Computed values

DFT-r2SCAN run on Pd6Ga8Al [R-3], (0001) surface, 10.3 Å film finished: surface energy γ = 1.28 J/m2
DFT-r2SCAN run on Sc2MgGa2 [P4/mbm] finished: average volume per atom = 19.9 A^3/atom [lab value: volume 20.07 Å³/atom (293 K, diffraction)]